{"compound": "β-Si3N4", "system": "aluminum dopant on a silicon site (Al_Si), Δμ at the growth limit of lowest defect ΔH_f", "method": "r²SCAN with HSE06 band edges", "formation energy E_f of the defect with charge 0 for a Fermi level at the top of the valence band [eV]": 2.00, "formation energy E_f of the defect with charge -1 for a Fermi level at the top of the valence band [eV]": 2.87}
{"compound": "YNi2Cu10", "space_group": "Fmmm", "method": "r2SCAN", "interband imaginary permittivity ε″ at 3 eV": 11, "interband imaginary permittivity ε″ at 5 eV": 4.9}
{"compound": "orthorhombic Al4CO4(010) grown on cubic InP(100)", "method": "r²SCAN+rVV10", "shortest distance across the interface [Å]": 1.84, "interface dipole barrier [eV]": 0.108}
{"compound": "Y2NiSnSe6", "space_group": "C2", "method": "r²SCAN+rVV10", "theoretical density [g/cm³]": 5.35, "ΔE vs. competing phases [meV atom⁻¹]": 59, "atomisation energy per atom [eV per atom]": 4.57, "N(E_F) [per eV per atom]": 0.16}
{"compound": "Na2AcScTe4", "space_group": "P2/m", "method": "r²SCAN+rVV10", "calculated minimum direct band gap with spin-orbit coupling [eV]": 1.10}
{"compound": "TaW3SSe7", "space_group": "P3m1", "system": "uniaxial strain ε = -1% along [11-20]", "method": "GFN1-xTB (tight binding)", "V/N [Å^3/atom]": 18.3}
{"compound": "Pt3In2", "space_group": "P63/mmc", "method": "r2SCAN", "net magnetic moment μ [μB per atom]": 0.00}
{"compound": "Mg3PtBi", "space_group": "P21/m", "method": "r2SCAN", "heat of formation [eV per atom]": -0.48}
{"compound": "NiAuCuIn", "space_group": "P42/mmc", "method": "mBEEF", "near-Fermi-level density of states (DOS, window half-width ≈ 0.4 eV) [states/eV per atom]": 0.394}
{"compound": "KIn5Se8", "space_group": "C2/m", "method": "r²SCAN+rVV10", "nearest-neighbour bond length d(In–Se) [Å]": 2.54, "nearest-neighbour bond length d(K–Se) [Å]": 3.33}
{"compound": "Cd2ZnSe3", "space_group": "Imm2", "system": "electrons as charge carriers", "method": "r²SCAN with spin–orbit coupling", "thermopower at 900 K for a doping level of 1e+18 cm⁻³ [μV/K]": -360, "thermopower at 900 K for a doping level of 1e+19 cm⁻³ [μV/K]": -178, "thermopower at 900 K for a doping level of 1e+20 cm⁻³ [μV/K]": -62}
{"compound": "Ca6N2Se3", "space_group": "R-3c", "method": "r2SCAN", "m_h (∥ ab) [m0]": 2.2, "m_h* along c [m0]": 0.39}
{"compound": "rock salt CsI", "experiment": "CsI (Pm-3m): refractive index 1.8 (298 K, unactivated)", "method": "HSE06+BSE", "lowest direct exciton binding energy [eV]": 0.731, "energy of the first bright exciton [eV]": 4.084, "refractive index n at 589 nm with electron-hole interaction": 1.901}
{"compound": "P-3m1 MgI2(01-11) on P42/mnm MnF2(100)", "method": "r²SCAN+rVV10", "ideal work of separation [J/m^2]": 0.35, "shortest distance across the interface [Å]": 1.97, "interface dipole barrier [eV]": -0.26}
{"compound": "Ga2GeTe", "space_group": "I-42d", "method": "HSE06", "calculated direct band gap [eV]": 0.966, "harmonic mean of the directional hole effective masses [m0]": 0.116}
{"compound": "Hf2Pt2S3Se5", "system": "neutral missing selenium atom (V_Se) (site 2 of 3) in a sheet, vs. pure elements, 36 atoms/cell", "method": "LDA", "remark": "doubtful: it includes the strain energy of another functional's geometry", "energy of formation [eV]": 1.27}
{"compound": "Sr3GaP3", "space_group": "Cmce", "method": "r²SCAN+rVV10", "bulk modulus B [GPa]": 53}
{"compound": "Mg3(BO3)2", "space_group": "Pnnm", "system": "Be on B's site, in the growth that favours it most", "method": "r²SCAN with HSE06 band edges", "formation energy with the Fermi level at midgap [eV]": 0.29}
{"compound": "ordered ZnSe0.8S0.2", "space_group": "R3m", "experiment": "ZnSe0.8S0.2 (P63mc): band gap 2.84 eV (nanostructure, UV-vis absorption edge)", "method": "HSE06+D3", "calculated band gap [eV]": 2.55}
{"compound": "Ti2S3Te", "space_group": "P3m1", "method": "rVV10", "heat of formation [eV per atom]": -1.25}
{"compound": "Ti3MoAl2", "space_group": "P-3m1", "method": "r2SCAN", "V/N [Å^3/atom]": 16.0}
{"compound": "Fm-3m Pt(100) on P-43m Cu3VSe4(100)", "method": "r²SCAN+rVV10 with HSE06 band edges", "remark": "this method failed a lab check: a barrier's change between two metals on one substrate", "φ_Bn [eV]": 0.665, "φ_Bp [eV]": 1.03}
{"compound": "In2Cr2TiS6", "space_group": "C2/m", "method": "r2SCAN", "V/N [Å^3/atom]": 21.2}
{"compound": "MgHgSn2P4", "space_group": "I-4", "method": "r2SCAN", "harmonic mean of the directional hole effective masses [m0]": 0.239, "frequency of the highest optical mode at Γ in the computed cell [1/cm]": 365.3}
{"compound": "Rb2AgAsF6", "space_group": "Fm-3m", "system": "same cell size and shape as Rb2NaAsF6", "method": "r2SCAN", "remark": "without LO-TO splitting", "ω_max(Γ) [1/cm]": 519}
{"compound": "Ti2CN", "space_group": "P4/mmm", "method": "r2SCAN", "intrinsic resistivity at 300 K [uOhm cm]": 15.0}
{"compound": "Sc3SbO7", "space_group": "C2221", "method": "r2SCAN", "nearest-neighbour bond length d(Sb–O) [Å]": 1.93, "nearest-neighbour bond length d(Sc–O) [Å]": 2.05}
{"compound": "Ba4ZrOs3O12", "space_group": "R-3m", "method": "r2SCAN", "E_above_hull [meV atom⁻¹]": 25, "atomisation energy per atom [eV per atom]": 5.99, "theoretical density [g/cm³]": 8.18, "spin-orbit-corrected formation energy per atom [eV per atom]": -2.372}
{"compound": "Ca2(CO3)F2", "space_group": "Pbcn", "system": "electrons as charge carriers", "method": "HSE06 with spin–orbit coupling", "thermopower at room temperature for a doping level of 1e+18 cm⁻³ [μV/K]": -726, "thermopower at room temperature for a doping level of 1e+19 cm⁻³ [μV/K]": -528, "thermopower at room temperature for a doping level of 1e+20 cm⁻³ [μV/K]": -330, "thermopower at room temperature for a doping level of 1e+21 cm⁻³ [μV/K]": -140}
{"compound": "AgPS2", "space_group": "R-3", "method": "r2SCAN", "√⟨u²⟩ per Cartesian component for Ag at 298 K [Å]": 0.163, "√⟨u²⟩ per Cartesian component for P at 298 K [Å]": 0.120, "√⟨u²⟩ per Cartesian component for S at 298 K [Å]": 0.125}
{"compound": "In2S", "space_group": "P63/mmc", "method": "r²SCAN+rVV10", "heat of formation [eV per atom]": -0.34}
{"compound": "CaB2Te4", "space_group": "I4/m", "method": "PBEsol", "heat of formation [eV per atom]": -0.14}